| compound | symmetry | theory | max. atomic moment [μ_B] | μ_0M [T] | energy of the lowest non-ferromagnetic order relative to the ferromagnetic state [meV per magnetic atom] | experiment |
|---|---|---|---|---|---|---|
| Mn3As2 | Pn-3m, #224 | r²SCAN | 4.00 | 0.00 | -364 | Mn3As2 (C2/m): ordered moment 4.48 μB (for Mn, give or take 0.13, the largest of four Mn sites, at 3 K, by neutron diffraction, on a powder), net moment 0.198 μB/atom (in a field of 10 kOe, at a low temperature, by magnetometry, on a powder) |